DFT results

Compound	Space group	System	Functional	Remark	Result	lab value
CrBi14O24	P1, no. 1	-	r2SCAN meta-GGA	-	formation energy from the elements -1.37 eV/atom	-
Lu2Mo3O12	Pbcn	-	r2SCAN meta-GGA	-	energy above the convex hull 0.0 meV atom⁻¹; cohesive energy 6.21 eV/atom; density 4.06 g/cm3	-
Al2NiTb	Cmcm, no. 63	-	r2SCAN meta-GGA	-	abs. cross section per particle volume (small sphere in water, 400–700 nm) 18 μm²/μm³; abs. cross section per particle volume (small sphere in water, 700–1350 nm) 4.8 μm²/μm³	-
RuAl2	Fddd	-	HSE06 hybrid DFT	-	unit-cell parameter a 4.690 angstrom; lattice parameter b 7.968 angstrom; c-axis lattice parameter 8.748 angstrom; density 6.300 g/cm3; average distance from each atom to its closest neighbor 2.559 angstrom; average nearest-neighbor distance around Al (CN = 10) 2.639 angstrom	a = 4.716, b = 8.011, c = 8.788 Å (powder, X-ray Rietveld refinement, on the paper's own axes), density = 6.206 g/cm³ (X-ray)
Sn3Au7Ca3	P63/m, no. 176	-	r2SCAN meta-GGA	-	DOS at the Fermi level (SOC included) 0.42 per eV per atom	-
TaTi2Si2	P4/mbm, no. 127	-	r2SCAN meta-GGA	-	average formation energy E_f for a vacancy set 3.02 eV	-
PtCo2W	I-4m2, no. 119	ferromagnetic	r2SCAN meta-GGA	doubtful: it includes the strain energy of another functional's geometry	formation energy from the elements -0.05 eV/atom	-
Ti5O2	C2/c, no. 15	-	the RPA on formation and cohesion (on r2SCAN's orbitals)	-	cohesive energy in the random-phase approximation 5.63 eV/atom	-
Sn3Rh4Sb	Pm, no. 6	-	r2SCAN meta-GGA	-	mean Bader charge on rhodium atoms -0.64 e; mean Bader charge on tin atoms 0.68 e; mean Bader charge on antimony atoms 0.51 e	-
Y6Zn2Bi	Immm	-	r2SCAN meta-GGA	-	mean Bader charge on yttrium atoms 1.08 e; mean Bader charge on zinc atoms -2.17 e; mean Bader charge on bismuth atoms -2.12 e	-
In4Co2Sc5	Pbam, no. 55	-	r2SCAN meta-GGA	-	volume scaling exponent of the magnetic moment 2.00; inverse volume compressibility 82.1 GPa	-
SnSc4N3	P63/mmc, no. 194	-	r2SCAN meta-GGA	-	DOS at the Fermi level 0.17 per eV per atom	-
PtNiS2	P42/m, no. 84	(352) surface plane, without spin polarization	r2SCAN meta-GGA	-	E_vac − EF 5.52 eV	-
MgTiAu2	Fm-3m	(211) surface	r2SCAN meta-GGA	-	E_vac − EF 3.99 eV	-
amorphous Si0.419C0.581:H (26 at.% H, mass density 2.373 g cm⁻³)	-	-	r2SCAN+rVV10	a learned potential made the glass	constant-volume specific heat (harmonic approximation, 500 K) 1.20 kJ/(kg K); constant-volume specific heat (harmonic approximation, 600 K) 1.31 kJ/(kg K)	-
La3Ge5	P-62c, no. 190	-	r2SCAN meta-GGA	-	DOS at the Fermi level 0.25 per eV per atom	-
Ca4N2S	Cmcm, no. 63	-	derived from G0W0@HSE06	-	band gap increase from HSE06 to G0W0 0.43 eV	-
Fe6Mn6Sc	Immm, no. 71	-	r2SCAN meta-GGA	-	3d-projected local density of states at the Fermi level per eV per scandium atom 0.66; 3d-projected local density of states at the Fermi level per eV per manganese atom 0.44; 3d-projected local density of states at the Fermi level per eV per iron atom 0.60	-
Ca3GaN3	P63/m	-	HSE06 hybrid DFT	-	ε∞ 5.29; n 2.30; birefringence 0.276; optical reflectivity at photon energies below Eg 0.155; electronic polarizability 15.7 Å³ per formula unit	-
CuAg2SbO4	C2/m, no. 12	-	r2SCAN+rVV10	the magnetic order is undecided	magnetization M 0.00 μB/atom	-
film of hexagonal MoTe2 (0001) on BeSe (110), coincidence cell 2	-	-	r2SCAN+rVV10 with HSE06 band edges	-	valence-band edge of the film above that of the substrate 1.24 eV; conduction-band edge of the film above that of the substrate -0.883 eV	-
CaVC2O6	R-3, no. 148	-	r2SCAN+U	-	B/G 2.36; longitudinal speed of sound 7.05 km s⁻¹; transverse sound velocity 3.66 km s⁻¹; Debye-averaged speed of sound 4.10 km s⁻¹; Debye temperature (ΘD) 549 K; amorphous limit of the lattice thermal conductivity 1.6 W m-1 K-1	-
V2O3F	Amm2	at 600 K	r2SCAN+U	-	third- to second-order force ratio F3/F2 in percent at classical thermal displacements 24; four-phonon share of heat-carrying phonon scattering in per cent 9; percentage of lattice thermal conductivity from wave-like tunnelling 6	-
PdAlTe2	R3m	-	r2SCAN+rVV10	-	bulk resistivity times mean free path along the axis where the product is largest 51.4 ×10⁻¹⁶ Ω m²	-
Ga8ZnPt6	R-3, no. 148	-	r2SCAN meta-GGA	-	avg. Im ε_inter for λ from 800 to 2500 nm 18	-
ZnNdSbO	P4/nmm, no. 129	holes	HSE06 hybrid DFT	-	maximum PF/τ at room temperature 38 ×10¹⁰ W/(m K² s); maximum PF/τ at 600 K 79 ×10¹⁰ W/(m K² s); maximum PF/τ at 900 K 110 ×10¹⁰ W/(m K² s)	-
K2LiRuF6	I4/mmm	-	r2SCAN shifted to the HSE06 gap	-	RI at 589 nm (polarization ⊥ c) 1.56; refractive index along the c axis at 589 nm 1.54	-
C6H6ClN5	P21	-	r2SCAN+rVV10	-	K0 18 GPa	-
C16H6CoN10	P21/c	-	r2SCAN+rVV10	-	energy above the convex hull 440 meV atom⁻¹; cohesive energy 5.44 eV/atom; density 1.62 g/cm3	-
LiF (100) covered by Bi12SiO20 (110)	-	-	r2SCAN+rVV10	-	ideal work of separation 0.35 J/m²; minimum distance across the interface d_min 2.06 angstrom; interface dipole (ID) -0.19 eV	-
NH4NaNi3(P2O7)2·2H2O	C2/c	-	r2SCAN+U	-	energy above the convex hull 0.0 meV atom⁻¹; density 3.03 g/cm3	-
HfS3 (hafnium trisulphide)	P21/m, no. 11	without spin polarization	r2SCAN+rVV10	-	V/N 20.4 Å3/atom	-